SrPbSn2O6 (R3) by r2SCAN+rVV10 → volume 14.9 Å^3/atom
V3Se4 (P63/m), double counting: fixed, bands: r2scan, kelvin: 600 by r2SCAN+DMFT at 600 K with a fixed double counting → magnetic-ion contribution to the states at the poorer edge of the DMFT gap (0 if there is no gap or a wide band sets it) 0.00 %
La4AlSiNO8 (P21/c) by BLYP (remark: doubtful) → hole conductivity effective mass (directional harmonic mean) 3.238 m0
CsCl-type RhIn by DFT-r2SCAN → reflectance (λ = 450 nm) 43 %, reflectance (λ = 550 nm) 48 %, reflectance (λ = 633 nm) 52 %, reflectance (λ = 650 nm) 51 %
YAgSSe (R-3m) by DFT-HSE06 → theoretical band gap 2.42 eV
Be4Si3CN8 (C2) by DFT-r2SCAN → mean bond length at the C site for 2-fold coordination 1.540 angstrom, mean bond length at the Si site for 2-fold coordination 1.707 angstrom
gallium nitride (GaN), substitutional Mn impurity at the Ga site complexed with interstitial F by DFT-r2SCAN (remark: Mn_Ga–F_i can rearrange into a lower defect; F_i can rearrange into a lower defect) → binding energy of the complex for (Mn_Ga-F_i)^{••} formed from Mn_Ga^{•} + F_i^{•} (positive means attraction) 1.29 eV, binding energy of the complex for (Mn_Ga-F_i)^{•} formed from Mn_Ga^{•} + F_i^{×} (positive means attraction) 1.56 eV, binding energy of the complex for (Mn_Ga-F_i)^{×} formed from Mn_Ga^{•} + F_i′ (positive means attraction) 1.29 eV, binding energy of the complex for (Mn_Ga-F_i)′ formed from Mn_Ga^{×} + F_i′ (positive means attraction) 1.09 eV, binding energy of the complex for (Mn_Ga-F_i)′′ formed from Mn_Ga′ + F_i′ (positive means attraction) -0.26 eV
Zn2Cd2SeS3 (P1) by DFT-r2SCAN → lowest optical phonon frequency at Γ (imaginary shown as negative) 47.76 1/cm, average ε_∞ 6.197, static refractive index n(0) averaged over directions 2.489
Tl2AgYCl6 (P21/c) by r2SCAN+rVV10 → thallium electric field gradient (V_zz) -3.33 ×10²¹ V/m², asymmetry parameter η of the Tl EFG tensor 0.52, silver electric field gradient (V_zz) -1.09 ×10²¹ V/m², asymmetry parameter η of the Ag EFG tensor 0.91, yttrium electric field gradient (V_zz) -0.65 ×10²¹ V/m², asymmetry parameter η of the Y EFG tensor 0.58
LiAuHg4In2S8 (Pm) by MACE-MPA-0 (machine-learned potential) → heat of formation -0.38 eV atom⁻¹
scandium sulfate (Sc2(SO4)3) (R-3c) by DFT-r2SCAN → heat of formation -2.25 eV atom⁻¹; vs measured: Sc2(SO4)3 (R-3): formation enthalpy -3688 kJ/mol
LaBiIn2O6 (Pmn21), +0.5% biaxial strain in the (010) plane by DFT-PBEsol → unit-cell parameter a 8.205 angstrom, b-axis length 5.973 angstrom, lattice parameter c 5.658 angstrom, ρ_calc 8.066 g/cc, average nearest-neighbor distance 2.191 angstrom, distance from oxygen to the closest atom in its first coordination shell 2.151 angstrom
Ag2GeS3 (Cc), +3% biaxial strain parallel to (001) by DFT-r2SCAN → theoretical smallest direct gap 0.902 eV; vs measured: unstrained Ag2GeS3 (Cmc21): smallest direct gap 2.13 eV (powder, UV-vis diffuse reflectance)
alpha-lithium oxide by r2SCAN+rVV10 → theoretical largest eigenvalue gap in the neighborhood of the Fermi level 5.724 eV, theoretical energy gap between occupied and unoccupied states 5.724 eV; vs measured: band gap 8.0 eV
ordered Hg0.5Cd0.25Zn0.25S (I-42m), substitutional La impurity at the Hg site, defect formation energy minimized over growth conditions by r2SCAN with HSE06 band edges → ΔH_f (E_F = E_VBM + E_g/2) 0.88 eV
HfFeAl2 (Pnma) by DFT-r2SCAN → mean net atomic charge of Hf from Bader analysis 1.35 e, mean net atomic charge of Fe from Bader analysis -3.12 e, mean net atomic charge of Al from Bader analysis 0.88 e